Calculated properties

TlCuHgSe2 (P2/c) | r2SCAN+rVV10 | nearest-neighbour bond length d(Cu–Se): 2.25 angstrom | nearest-neighbour bond length d(Hg–Se): 2.71 angstrom | nearest-neighbour bond length d(Tl–Se): 3.17 angstrom
KNiUTe3 (Cmcm) | r2SCAN+rVV10 | Ni quadrupolar coupling constant CQ (absolute value): 19.3 MHz | max. NQR freq. (Ni): 10.5 MHz
SrAg12 (I4/mmm) | r2SCAN | unscreened Drude ħω_p: 6.07 eV | smallest eigenvalue of the unscreened plasma frequency tensor: 5.83 eV | position of the lowest plasmon resonance: 7.23 eV | plasmonic FOM (−Re ε/Im ε) at 633 nm: 3.5 | solar absorptance αs (opaque): 15 % | visible light transmittance of a 10 nm film: 50 %
CrSnO2 (#166) | r2SCAN+U | unscreened Drude ħω_p: 6.69 eV | smallest eigenvalue of the unscreened plasma frequency tensor: 0.80 eV | position of the lowest plasmon resonance: 10.56 eV | plasmonic FOM (−Re ε/Im ε) at 633 nm: 2.8 | solar absorptance αs (opaque): 36 %
Ba3Co2O6 (#139) | PBE+U | heat of formation: -2.27 eV/atom
Sr3Al2Bi4 (#15) | r2SCAN+rVV10 | electron effective mass along b: 0.22 m₀ | effective electron mass at 2° to the c direction: 0.31 m₀ | electron mass in a direction 2° away from the perpendicular to the b–c plane: 0.67 m₀
Ba2HfBiO6 (P-1) | MACE-MPA-0 (machine-learned potential) (remark: doubtful) | bulk modulus K: 128 GPa
alpha-PbO (#129), V_Pb^×, at the Pb-rich extreme | r2SCAN+rVV10 | defect formation energy without geometry optimisation: 5.59 eV | change in net magnetic moment: 0.0 Bohr magnetons
FexPb1−xPt3 (x = 0.25) (#221), random mixed crystal | r2SCAN | enthalpy of mixing: 13.2 meV atom⁻¹ | regular solution parameter Ω: 0.282 eV per shared site | theoretical density: 18.89 g/cm^3 | departure of the cell volume from Vegard's law (positive if larger): 0.5 %
Na2La2Ti3O10 (#139), conduction-band electrons | r2SCAN with spin–orbit coupling | maximum power factor per unit relaxation time (PF/τ) for Seebeck magnitudes ≥ 100 μV/K at 600 K: 7.8 ×10¹⁰ W/(m K² s) | maximum power factor per unit relaxation time (PF/τ) for Seebeck magnitudes ≥ 100 μV/K at 900 K: 12 ×10¹⁰ W/(m K² s)
Pr2O2Te (#139) | GW (G0W0@r2SCAN) (remark: 4f levels left out) | calculated smallest direct gap: 3.67 eV | QP renormalization factor Z_VBM: 0.79 | quasiparticle renormalization factor Z at the CBM: 0.80 | calculated fundamental gap including spin–orbit effects: 2.95 eV | calculated spin-orbit-corrected direct band-gap energy: 3.40 eV; vs experiment: band gap 2.6 eV (powder, diffuse reflectance)
HfTaW (#74) | PBEsol | lowest optical-branch frequency at the BZ center (negative for an imaginary mode): 106.8 cm^-1 | λ: 0.410 | mean free path of electrons at 300 K: 4.668 nm